{"formula": "tetragonal ordered Al₂Sn₀.₅Ge₀.₅Te", "sg": "I4̄", "case": "-1.2% uniaxial deformation along [110]", "xc": "DFT-HSE06", "computed Eg (direct) [eV]": 1.470, "reciprocal of the direction-averaged inverse hole effective mass [m0]": 0.223, "E_strained − E_unstrained [meV atom⁻¹]": 1.021, "σ (uniaxial, tension positive) [GPa]": -0.970}
{"formula": "C26H6F10N2", "sg": "P-1", "xc": "r2SCAN+rVV10", "F 2p orbital occupancy per atom": 5.2, "centroid of the occupied F 2p PDOS (E_VBM = 0) [eV]": -6.40}
{"formula": "hexagonal Cu₂Zn₄AlSi", "sg": "P6̄m2", "xc": "DFT-PBEsol", "remark": "without LO-TO splitting", "highest-frequency Γ mode without LO–TO splitting [1/cm]": 346}
{"formula": "tetragonal ordered HfCoIrIn₀.₅Al₀.₅", "sg": "P4̄m2", "xc": "DFT-r2SCAN", "G-modulus [GPa]": 86.6, "Young's modulus [GPa]": 226, "transverse contraction ratio": 0.30, "calculated density [g/cc]": 13.4, "bulk modulus −V(∂P/∂V) [GPa]": 190, "AU": 0.47}
{"formula": "orthorhombic Ta₆CrRu₅", "sg": "Cmmm", "xc": "DFT-r2SCAN", "magnon bandwidth [meV]": 189}
{"formula": "cubic holmium phosphide", "sg": "Fm3̄m", "xc": "DFT-HSE06", "intrinsic thermopower at 300 K [μV K⁻¹]": -5, "intrinsic thermopower at 600 K [μV K⁻¹]": -10, "intrinsic thermopower at 900 K [μV K⁻¹]": -13}
{"formula": "monoclinic Rb₂CaNp₃O₁₂", "sg": "C2/m", "xc": "r2SCAN+U", "Js [T]": 0.034}
{"formula": "rhombohedral LuThO₃F", "sg": "R3̄m", "xc": "DFT-r2SCAN", "atomic volume [Å³/atom]": 13.6}
{"formula": "cubic ordered YSe₀.₂₅S₀.₇₅", "sg": "Pm3̄m", "xc": "DFT-r2SCAN", "⟨q_Bader⟩(Y) [e]": 1.72, "⟨q_Bader⟩(Se) [e]": -1.70, "⟨q_Bader⟩(S) [e]": -1.72}
{"formula": "monoclinic C₂₂H₂₇Cl₂NSn", "sg": "C2", "xc": "DFT-HSE06", "computed band gap [eV]": 5.26}
{"formula": "orthorhombic BaSc₂Se₄", "sg": "Cmcm", "xc": "r2SCAN+rVV10 shifted to the HSE06 gap", "refractive index in the long-wavelength limit": 2.71, "ion-clamped dielectric constant": 7.34, "refractive index at a wavelength of 589 nm": 3.05, "optical birefringence (λ → ∞)": 0.092, "optical birefringence at 589 nm": 0.145, "E_onset (direct absorption, α = 1/μm) [eV]": 1.98}
{"formula": "orthorhombic NaMoO₂(AsO₄)", "sg": "Pca2₁", "xc": "DFT-r2SCAN", "enthalpy of formation [eV per atom]": -1.84}
{"formula": "SbAsSe3", "sg": "Pnma", "xc": "r2SCAN+rVV10", "m*h,b [m0]": 0.77, "effective mass of holes in the c direction [m0]": 0.77, "m*h,a [m0]": 0.80}
{"formula": "KAgHgS2", "sg": "C2/m", "xc": "DFT-r2SCAN", "atomic volume [Å³/atom]": 26.9}
{"formula": "rhombohedral Li₄AuBr₅", "sg": "R3m", "xc": "DFT-r2SCAN", "computed band gap [eV]": 1.71}
{"formula": "glassy Sc₂O₃", "case": "Yb(Sc) defect", "xc": "DFT-HSE06", "remark": "this method missed its lab check; a learned potential made the glass", "standard deviation over sites of the vertical charge transition level above the VBM, charge -1 to 0 [eV]": 0.19}
{"formula": "hexagonal Ni₆Ge₂Sb", "sg": "P6̄2m", "xc": "DFT-r2SCAN", "⟨q_Bader⟩(Ni) [e]": -0.05, "⟨q_Bader⟩(Ge) [e]": 0.07, "⟨q_Bader⟩(Sb) [e]": 0.16}
{"formula": "In5AlN4Sb2", "sg": "P3m1", "xc": "OFR2", "remark": "doubtful: it includes the strain energy of another functional's geometry", "enthalpy of formation [eV per atom]": -0.16}
{"formula": "orthorhombic K(H₂)(SH)", "sg": "Pmc2₁", "xc": "r2SCAN+rVV10 shifted to the HSE06 gap", "refractive index in the long-wavelength limit": 1.59, "ion-clamped dielectric constant": 2.54, "refractive index at a wavelength of 589 nm": 1.63, "optical birefringence (λ → ∞)": 0.072, "optical birefringence at 589 nm": 0.078, "Abbe value": 26}
{"formula": "tetragonal ordered Mg₀.₅Zn₀.₅O", "sg": "I4̄2d", "case": "temperature: 600 K", "xc": "DFT-r2SCAN", "lattice thermal conductivity along the a axis within a single 100 nm grain [W m⁻¹ K⁻¹]": 7.8, "intragrain lattice thermal conductivity along b for a grain size of 100 nm [W m⁻¹ K⁻¹]": 7.8, "lattice thermal conductivity κL of an individual 100 nm crystallite along the c axis [W m⁻¹ K⁻¹]": 8.3}
{"formula": "monoclinic PdInBi₃", "sg": "C2/m", "xc": "r2SCAN+rVV10", "width of the energy range where the principal components of Re ε differ in sign [eV]": 0.00, "average interband ε₂ between 800 and 2500 nm": 61}
{"formula": "VPd4Au3", "sg": "I4/mmm", "xc": "DFT-r2SCAN", "atomic volume [Å³/atom]": 15.8}
{"formula": "monoclinic C₅H₁₁N₃S", "sg": "P2₁/c", "xc": "r2SCAN+rVV10", "VB1–VB2 splitting [eV]": 0.00}
{"formula": "vertical In2Se3-tet/gallium telluride heterostructure of monolayers", "xc": "r2SCAN+rVV10", "interfacial binding energy (Eb) [meV/Å^2]": 11.8, "d_int [Å]": 3.70, "interlayer dipole step [eV]": 0.0692}
{"formula": "rhombohedral ordered Si₀.₂₅Ge₀.₇₅", "sg": "R3m", "xc": "DFT-PBEsol", "computed Eg (direct) [eV]": 0.405}
{"formula": "tetragonal ordered LiMg₁.₅Cd₀.₅Au", "sg": "P4̄m2", "xc": "DFT-r2SCAN", "maximum ρλ over the transport axes [×10⁻¹⁶ Ω m²]": 12.7}
{"formula": "hexagonal manganese arsenide", "experimental value": "formation enthalpy -56.9 kJ/mol", "xc": "DFT-r2SCAN", "enthalpy of formation [eV per atom]": -0.45}
{"formula": "BaCaSe2", "sg": "P63/mmc", "xc": "DFT-HSE06", "atomic volume [Å³/atom]": 30.8}
{"formula": "Rb2Ca2(SO4)3", "sg": "P213", "xc": "DFT-r2SCAN", "electron DOS effective mass [m0]": 0.54, "NC (300 K) [cm^-3]": 9.8e+18, "gap to the next-higher conduction band [eV]": 1.15, "mh* [m0]": 50, "m*_DOS,h [m0]": 24, "effective valence band density of states (300 K) [cm^-3]": 2.9e+21}
{"formula": "amorphous Zn63In24Ga13 oxide", "xc": "r2SCAN+rVV10", "remark": "a learned potential made the glass", "mass density (ρ) [g/cc]": 5.87}
{"formula": "CsAgCeCl6", "sg": "P-31c", "xc": "DFT-HSE06", "computed smallest valence-to-conduction band separation at the same k-point [eV]": 2.09, "computed band-gap energy (incl. SOC) [eV]": 1.93, "computed direct band gap with SOC [eV]": 1.93}
{"formula": "melt-quenched amorphous TiNi (atomic ratio Ti:Ni = 64:36)", "xc": "DFT-r2SCAN", "remark": "a learned potential made the glass", "resistivity ρ at 300 K (Kubo-Greenwood) [μΩ cm]": 205}